According to TM, Zn₄CdS₂Se₃ in Imm2 ((100) biaxial strain, ε = -3%) has a calculated smallest direct gap of 1.395 eV.

According to vdW-DF3-opt1, calcium metavanadate in C2/m ((001) biaxial strain, ε = -3%) has a calculated smallest direct gap of 2.948 eV.

At the r2SCAN level, GaCuSr₂O₃S in P4/nmm (shear strain of +3.6% between the [001] and [110] directions) shows a calculated smallest direct gap of 1.150 eV. Experimentally, unstrained GaCuSr2O3S (P4/nmm) has a band gap of 2.43 eV (powder, diffuse reflectance).

According to r2SCAN, Ga₂Ag₂S₃Te in C2 ((010) biaxial strain, ε = +1.5%) has a calculated smallest direct gap of 1.311 eV.

According to HSE12, Ca₂HFCl₂ in P-4m2 has a calculated smallest direct gap of 6.167 eV, a hole conductivity effective mass (directional harmonic mean) of 1.287 m_0, a G_VRH of 24.71 GPa, a Young's modulus (Voigt–Reuss–Hill average) of 62.67 GPa, a C11 of 100.5 GPa and a C12 of 27.29 GPa.

At the evGW@r2SCAN level, Cs₄SeTe in P4/mmm shows a calculated smallest direct gap of 3.744 eV.

According to HSE06, Ga₂TlAg₃S₆ in I-4 (fixed Ag₃TlGa₂Se₆ cell) has a calculated smallest direct gap of 1.182 eV.

According to evGW@r2SCAN, AlInB₂N₄ in Pm (fixed GaAlB₂N₄ cell) has a calculated smallest direct gap of 4.542 eV.

At the r2SCAN level, Ba2HfO4 in I4/mmm shows a calculated smallest direct gap of 4.060 eV.

According to HSE06+D3(BJ), GaAuCl₄ in P-1 (fixed HgGaCl₄ cell) has a calculated smallest direct gap of 3.520 eV.

At the r2SCAN level, LaSr₂NaTe₄ in P2/m shows a calculated smallest direct gap of 1.424 eV.

According to DD-r2SCANH, ScAlN2 in P4/mmm (+1.6% biaxial strain in the (001) plane, other dimensions held) has a calculated smallest direct gap of 1.908 eV.